Al3As3GaSb (space group P3m1, trigonal), -1.2% (0001) biaxial strain by MS2 => cell volume per atom 24.0 Å^3/atom
Au2Ag2Ga (space group C2/c) by DFT-r2SCAN => cell volume per atom 17.2 Å^3/atom
Ba2N (space group P4/nmm, tetragonal) by PET-MAD-S 1.6 (machine-learned potential) => cell volume per atom 44.3 Å^3/atom [lab value: Ba2N (R-3m): volume = 35.03 Å³/atom (293 K, diffraction)]
K2Th2SnTe6 (space group C2/m) by r2SCAN+rVV10 => cell volume per atom 39.9 Å^3/atom
Au2Cd4Pd (space group P-4m2, tetragonal) by DFT-r2SCAN => cell volume per atom 20.0 Å^3/atom
Ta2VMn3 (space group P4/mmm) by DFT-r2SCAN => cell volume per atom 13.3 Å^3/atom
Al6TiV (space group P4/mmm, tetragonal) by DFT-PBEsol => cell volume per atom 15.0 Å^3/atom
In2La3S3Se3Y (space group Cm, monoclinic) by r2SCAN+SOC => cell volume per atom 27.6 Å^3/atom